Calculated properties

| Compound | Space group | System | Method | Remark | Result | measured |
|---|---|---|---|---|---|---|
| YSc4S5 | No. 71 | - | DFT (r2SCAN) | - | orbital-resolved DOS at EF for Y 4d (eV⁻¹ per Y atom) 0.62; orbital-resolved DOS at EF for Sc 3d (eV⁻¹ per Sc atom) 0.93; orbital-resolved DOS at EF for S 3p (eV⁻¹ per S atom) 0.069 | - |
| KSrVCl6 | P-31c | - | r2SCAN+U+rVV10 | - | μ_V 1.76 μ_B | - |
| AuZnIn4 | No. 123 | - | DFT (r2SCAN) | metallic, and in good metals electrons carry most of the heat | bulk-to-shear modulus ratio 2.83; longitudinal sound velocity 3.17 km s⁻¹; transverse acoustic velocity 1.55 km s⁻¹; Debye-averaged speed of sound 1.74 km s⁻¹; Debye temperature θD 181 K; amorphous limit of the lattice thermal conductivity 0.43 W m-1 K-1 | - |
| Rb2CaPbCl6 | P21/c | - | r2SCAN+rVV10 | - | cell volume per atom 30.9 A^3/atom | - |
| amorphous In0.6Al0.4O1.5 on GaN | - | - | r2SCAN with hybrid band edges | a learned potential made the glass | VBO (barrier for holes) 1.22 eV | - |
| YMg3Ni | No. 11 | - | DFT (r2SCAN) | - | bare plasma frequency ωpl 3.39 eV; √⟨v_F²⟩ 4.77 ×10⁵ m/s; ρ0λ product 21.9 ×10⁻¹⁶ Ω m²; min. plasma freq. 2.88 eV; Drude plasma energy (maximum over directions) 3.97 eV; electrical resistivity times electron mean free path (ρ·λ) for transport along the best axis 16.8 ×10⁻¹⁶ Ω m² | - |
| C12H18Cd2Cl4N6S2 | No. 2 | - | DFT (LDA) | - | cell volume per atom 11.0 A^3/atom | volume 12.17 Å³/atom (150 K, diffraction) |
| Ba3(BO3)As | No. 194 | B vacancy (V_B), in the growth regime where the defect forms most readily | r2SCAN with HSE06 band edges | further charges may be stable | defect formation energy E^f for a mid-gap Fermi level 4.34 eV | - |
| alpha-quartz SiO2 | P3221 | Mg on Si's site next to N on O's site | hybrid DFT (HSE06) | Mg_Si–N_O(-3) may not be converged; Mg_Si–N_O can rearrange into a lower defect | transition level ε(-2/-3) measured from the VBM 5.56 eV; transition level ε(-2/-3) measured down from the CBM 2.22 eV | - |
| wolframite-type zinc tungstate | - | - | revPBE | from a calculation that gave no moduli | elastic constant C11 178 GPa; elastic constant C12 39.5 GPa; elastic constant C13 95.8 GPa; elastic constant C33 254 GPa; elastic constant C44 38.4 GPa; elastic constant C66 -0.8 GPa | - |
| Sr9CaSi6 | I4/m | - | DFT (r2SCAN) | - | enthalpy of formation -0.49 eV per atom | - |
| La6Ge2SeS3 | C2/m | - | r2SCAN+rVV10 | - | centroid of the occupied Ge 4p PDOS (EF = 0) -1.29 eV; number of electrons in occupied 4p states per Se atom 4.5; centroid of the occupied Se 4p PDOS (EF = 0) -4.08 eV; number of electrons in occupied 3p states per S atom 4.6; centroid of the occupied S 3p PDOS (EF = 0) -4.28 eV | - |
| GdSiBO5 | No. 144 | - | DFT (r2SCAN) | - | CB1–CB2 separation within the CBM spin channel 0.00 eV; energy distance to the bottom of the conduction band of opposite spin 1.60 eV; hole mass 2.8 m_e; mh* (DOS) 7.6 m_e; effective valence band density of states (300 K) 5.2e+20 cm⁻³; valence-band separation Ev1 − Ev2 within the VBM spin channel 0.39 eV | - |
| LaSc2 | No. 164 | - | DFT (r2SCAN) | - | spectral width of the indefinite-permittivity range 0.00 eV; absorptive part ε2 of the interband dielectric function averaged from 800 to 2500 nm 51 | - |
| Hf2Zr2N3 | R-3m | - | DFT (r2SCAN) | - | G 141 GPa; Young's modulus E 351 GPa | - |
| C12H13NO3 | P21 | - | r2SCAN+rVV10 shifted to the HSE06 gap | - | direct optical absorption onset E_onset at 1 μm⁻¹ 4.29 eV; calculated offset of the absorption onset above the band gap 0.02 eV; coefficient of direct absorption for 589 nm light 0.00 per μm; ideal solar cell efficiency for a 0.5 μm thick absorber with direct absorption only 0.0 % | - |